| formula | space group | theory | remark | result | expt. |
|---|---|---|---|---|---|
| monoclinic La11In8Ga12VO48 | C2 | r2SCANh | - | calculated least direct gap 3.09 eV; density 6.37 g/cm³; energy above competing phases 21 meV/atom | - |
| cubic Ra2MnUO6 | Fm-3m | HSE06 | - | calculated least direct gap 2.53 eV; calculated band gap with spin-orbit coupling 2.40 eV | - |
| Ti2I3Cl3 | Amm2 | r2SCAN+U+rVV10 | - | calculated least direct gap 1.42 eV; calculated band gap with spin-orbit coupling 1.38 eV | - |
| triclinic C8H12N2O5 | P-1 | HSE06 | - | calculated least direct gap 6.01 eV; calculated band gap with spin-orbit coupling 5.97 eV | - |
| monoclinic C13H15FN2O2 | C2/c | HSE06 | - | calculated least direct gap 2.81 eV; calculated band gap with spin-orbit coupling 2.78 eV | - |
| monoclinic Ca2Ag2US6 | C2/m | r2SCAN+rVV10 | - | calculated least direct gap 0.51 eV; calculated band gap with spin-orbit coupling 0.38 eV | - |
| trigonal NaCdVCl6 | P-31c | HSE06 | - | calculated least direct gap 3.01 eV | - |
| Cd4BeTe5 | I-4 | HSEsol | - | calculated least direct gap 1.95 eV; calculated band gap with spin-orbit coupling 1.64 eV; density 5.87 g/cm³; energy above competing phases 14 meV/atom | - |
| tetragonal Na5IBr4 | I4/mmm | HSE06 | - | calculated least direct gap 4.99 eV; calculated band gap with spin-orbit coupling 4.66 eV; calculated least direct gap with spin-orbit coupling 4.66 eV | - |
| monoclinic Rb3PbCr2Cl9 | C2 | HSE06 | - | calculated least direct gap 2.51 eV; calculated band gap with spin-orbit coupling 2.38 eV | - |
| triclinic C32H34Cl4O6W2 | P-1 | r2SCAN+rVV10 | - | calculated least direct gap 2.37 eV; calculated band gap with spin-orbit coupling 2.34 eV | - |
| Rb2HgP | R-3m | HSE06 | - | calculated least direct gap 2.01 eV; calculated band gap with spin-orbit coupling 1.79 eV | - |
| hexagonal Cs2ZrGe3O9 | P63/m | HSE06 | - | calculated least direct gap 5.81 eV; calculated band gap with spin-orbit coupling 5.65 eV | - |
| rhombohedral TlMg2SbO6 | R3 | HSE06 | - | calculated least direct gap 3.24 eV | - |
| AlGe2Si2As | Pmn21 | HSE06 | - | calculated least direct gap 1.28 eV | - |
| monoclinic Cs2ErInBr6 | P21/c | HSEsol | 4f levels left out | calculated least direct gap 3.88 eV; calculated band gap with spin-orbit coupling 3.74 eV | - |
| BiSiF7 | P21 | r²SCAN | - | calculated least direct gap 6.56 eV; calculated band gap with spin-orbit coupling 5.03 eV | - |
| VCrAl | I4mm | r²SCAN | - | calculated least direct gap 0.33 eV | - |
| monoclinic Sr2La3Nb3O14 | C2 | HSE06 | - | calculated least direct gap 4.66 eV | - |
| beta-Ga2Se3 | Cc | HSE06 | - | calculated least direct gap 2.10 eV; calculated band gap with spin-orbit coupling 2.03 eV; density 4.90 g/cm³; energy above competing phases -16 meV/atom | band gap 2.28 eV (optical absorption edge) |
| monoclinic Hf2V2O8(SO4) | Cc | r²SCAN | - | calculated least direct gap 3.54 eV; calculated band gap with spin-orbit coupling 3.45 eV | - |
| tetragonal Sr3AlO4F | I4/mcm | GW (G0W0 from r2SCAN) | - | calculated least direct gap 7.39 eV; quasiparticle weight at valence top 0.78; quasiparticle weight at conduction bottom 0.86; calculated band gap with spin-orbit coupling 7.00 eV; calculated least direct gap with spin-orbit coupling 7.39 eV | - |
| monoclinic Cr3(P2O7)2 | P21/c | HSE06 | - | calculated least direct gap 0.46 eV | - |
| monoclinic Na2NpS3 | C2/m | HSE06 | - | calculated least direct gap 2.60 eV | - |
| monoclinic HgC4N3H5Cl2 | P21/m | r2SCAN+rVV10 | - | calculated least direct gap 2.86 eV; calculated band gap with spin-orbit coupling 2.83 eV | - |
| tetragonal Ba2GeSb4S10 | P42/mbc | HSE06 | - | calculated least direct gap 1.85 eV; calculated band gap with spin-orbit coupling 1.84 eV; calculated least direct gap with spin-orbit coupling 1.84 eV | - |
| trigonal CdPdTeO6 | P-31c | HSE06 | - | calculated least direct gap 3.38 eV; calculated band gap with spin-orbit coupling 3.33 eV; calculated least direct gap with spin-orbit coupling 3.38 eV | - |
| monoclinic Na3LaBi2Se6 | C2/m | HSE06 | - | calculated least direct gap 2.78 eV | - |
| BaCuO2Br | Cmcm | HSE06 | - | calculated least direct gap 2.86 eV; calculated band gap with spin-orbit coupling 2.64 eV | - |
| cubic Cd4Al6O12Te | I-43m | HSE06 | - | calculated least direct gap 3.89 eV; calculated band gap with spin-orbit coupling 3.72 eV | - |
| CaZrTi2O7 | P-1 | HSE06 | - | calculated least direct gap 4.70 eV; calculated band gap with spin-orbit coupling 4.63 eV | - |
| orthorhombic Rb2USe2S2 | Immm | HSE06 | - | calculated least direct gap 1.29 eV; calculated band gap with spin-orbit coupling 0.94 eV; calculated least direct gap with spin-orbit coupling 1.05 eV | - |